Calculated properties

HgCu2SiSSe3 (Cm); evGW@r²SCAN; calculated E_g: 0.56 eV
Ti3Se (P42/n); r2SCAN; closest Ti–Se contact distance: 2.53 angstrom
CoFeSi2 (R3); r2SCAN; largest local moment: 0.63 Bohr magnetons; net magnetization: 0.27 T; absolute DOS spin polarization at E_F: 90 %; magnetic energy difference ΔE = E_other − E_FM (lowest-energy other order): 19 meV per magnetic atom
ScBiSe3 (R3m); HSE06; calculated E_g: 1.62 eV
Ga2Cu4MnMg (P4/mmm); r2SCAN; mean Bader effective charge Q_B of Mg: 1.60 e; mean Bader effective charge Q_B of Mn: 0.67 e; mean Bader effective charge Q_B of Cu: -0.50 e; mean Bader effective charge Q_B of Ga: -0.15 e
Al2V3O6 (Fddd); r²SCAN+U; G: 111 GPa; Young modulus: 276 GPa
Ti2SbSe6 (C2/m); r²SCAN+rVV10; closest Ti–Se contact distance: 2.51 angstrom; closest Sb–Se contact distance: 2.71 angstrom
ferrocene (C10H10Fe) (P21/c), at 3 GPa; HSE06+D3(BJ); V/N: 7.6 A^3/atom
Rb2AgICl4 (C2/c); r²SCAN+rVV10; mean atoms-in-molecules (AIM) basin volume for Rb: 28.5 Å³; mean atoms-in-molecules (AIM) basin volume for Ag: 30.5 Å³; mean atoms-in-molecules (AIM) basin volume for I: 45.1 Å³; mean atoms-in-molecules (AIM) basin volume for Cl: 35.4 Å³
NiCdCs2F6 (Fm-3m); r²SCAN+U; electron effective mass m_n* (density of states): 0.54 m0; conduction-band effective DOS at 300 K: 1e+19 cm^-3; splitting between the lowest CB and the next like-spin CB: 0.23 eV; hole effective mass m_p*: 1.2 m0; effective hole mass for density of states calculations: 2.5 m0; hole effective density of states (Nv) at 300 K: 1e+20 cm^-3
AlNb4C3 MAX phase; r2SCAN; G: 154 GPa; Young modulus: 376 GPa; Poisson ratio: 0.22; volumetric mass density: 6.95 g cm⁻³; bulk modulus −V(∂P/∂V): 226 GPa; universal anisotropy: 0.07 [observed: shear modulus 127 GPa, Young's modulus 306 GPa, Poisson's ratio 0.2 (413 MAX phase), density 7 g/cm³ (413 MAX phase)]
InFeCaO4 (Cmcm); HSE06; largest absolute integrated magnetization in any Fe atomic sphere: 3.80 Bohr magnetons; largest absolute integrated magnetization in any O atomic sphere: 0.16 Bohr magnetons
monoclinic zirconium(IV) oxide (P21/c), germanium–titanium defect pair (Ge_Zr–Ti_Zr); PBE0 (remark: the host may rearrange around Ge_Zr–Ti_Zr(+2)); pair binding energy ((Ge_Zr–Ti_Zr)^•• formed from Ge_Zr^• + Ti_Zr^•, positive if bound): 0.32 eV
LiBr·H2O (Cmcm), holes; HSE06 with spin–orbit coupling; (PF/τ)_max (300 K): 28 ×10¹⁰ W/(m K² s); (PF/τ)_max (600 K): 55 ×10¹⁰ W/(m K² s); (PF/τ)_max (900 K): 66 ×10¹⁰ W/(m K² s)
ZnPtLa (P-6m2); HSE06; lowest zone-centre optic mode frequency (negative when imaginary): 68.31 cm⁻¹
CrB-type yttrium monosilicide; r2SCAN; electronic DOS in a window of about ±0.2 eV centered on the Fermi energy: 0.482 states/eV per atom; Fermi-surface average of v_F: 4.712 10⁵ m/s
C8H16N2O4 (P21); r²SCAN+rVV10; mean Bader effective charge Q_B of C: 0.57 e; mean Bader effective charge Q_B of H: 0.19 e; mean Bader effective charge Q_B of O: -1.26 e; mean Bader effective charge Q_B of N: -1.25 e
AlPd6Sb2 (P-62m); r2SCAN; V/N: 16.4 A^3/atom
Im-3m Nb(110) on P63mc MgTe(10-10); r²SCAN+rVV10; shortest interatomic distance across the interface: 2.80 angstrom; interface dipole Δ: 0.156 eV
MgGeO3 (magnesium metagermanate) (Pmma); r²SCAN+D3(BJ); conduction-band effective mass: 0.34 m0
Rh2ZrSr (P4/mmm); HSE06; lowest zone-centre optic mode frequency (negative when imaginary): 76.22 cm⁻¹
Ga5CuTe8 (C2); r²SCAN with spin–orbit coupling; r2SCAN-calculated gap including spin-orbit effects: 0.25 eV
AgAl5Se8 (P-42m); r²SCAN+rVV10; mean Bader effective charge Q_B of Ag: 0.32 e; mean Bader effective charge Q_B of Al: 2.21 e; mean Bader effective charge Q_B of Se: -1.42 e
NiFe (C2/m); r2SCAN; Drude plasma energy ħΩ_p: 6.66 eV; √⟨v_F²⟩: 5.56 ×10⁵ m/s; λ × ρ_0: 7.38 ×10⁻¹⁶ Ω m²; smallest intraband plasma frequency: 5.55 eV; maximum Drude plasma frequency: 7.24 eV; resistivity × MFP along the best axis: 5.70 ×10⁻¹⁶ Ω m²
Ba5IrBr5 (C2/m); r²SCAN+rVV10; ΔH_f: -1.78 eV per atom
(01-2) PdAs2F12 surface (P-1), terminated by 2 F over 4 F, from the bulk band edges; HSE06; valence band maximum below the vacuum level: 11.21 eV
ZnAu2MgSr2 (Ibam); r2SCAN; electronic density of states N(E_F) with SO coupling: 0.63 per eV per atom
SrTi4As6O24 (R-3); r2SCAN; frequency ω of the strongest infrared-active mode: 787 cm⁻¹; maximum IR mode intensity: 11533 km/mol; total infrared intensity: 45674 km/mol; largest ω_LO among the polar modes: 1031 cm⁻¹
IrSnSe (P21/c); r2SCAN; static k value: 27.5
Ta2Zr (P63/mmc); r2SCAN (remark: metallic, and in good metals electrons carry most of the heat); bulk modulus divided by modulus of rigidity: 5.47; longitudinal acoustic velocity: 3.97 km/s; transverse acoustic velocity: 1.52 km/s; average sound speed v_avg: 1.72 km/s; θ_D: 189 K; κ_ph,min: 0.53 W/m-K
Bi2CdO4 (I41/amd); HSE06; calculated minimum direct band gap: 4.11 eV; calculated band gap with SOC: 4.00 eV; calculated spin-orbit-corrected direct band-gap energy: 4.02 eV
Cr2K2AsSe6 (C2/m); r²SCAN+rVV10; size of the Cr NMR quadrupolar coupling C_Q: 3.00 MHz; maximum chromium nuclear quadrupole resonance (NQR) frequency: 1.50 MHz; main component V_zz of the EFG tensor at As: -1.43 ×10²¹ V/m²; η of the EFG at As: 0.34; size of the As NMR quadrupolar coupling C_Q: 10.7 MHz; maximum arsenic nuclear quadrupole resonance (NQR) frequency: 5.47 MHz